Calculated properties

[DFT (r2SCAN)] orthorhombic O3SrZr [Pnma]: a-axis CTE at 300 K = 1.5 ×10⁻⁶ K⁻¹, thermal expansion coefficient along the b axis at 300 K = 10.4 ×10⁻⁶ K⁻¹, α_c(300 K) = 12.6 ×10⁻⁶ K⁻¹; vs experimental value: linear thermal expansion coefficient 8.77 10⁻⁶/K (295 K, compiled room-temperature measurements), linear thermal expansion coefficient 12.09 10⁻⁶/K (orthorhombic perovskite, along c, 295 to 953 K, high-temperature powder XRD)
[DFT (r2SCAN)] SrPtIn2 [Cmcm]: a-axis CTE at 300 K = 11.6 ×10⁻⁶ K⁻¹, thermal expansion coefficient along the b axis at 300 K = 19.3 ×10⁻⁶ K⁻¹, α_c(300 K) = 15.3 ×10⁻⁶ K⁻¹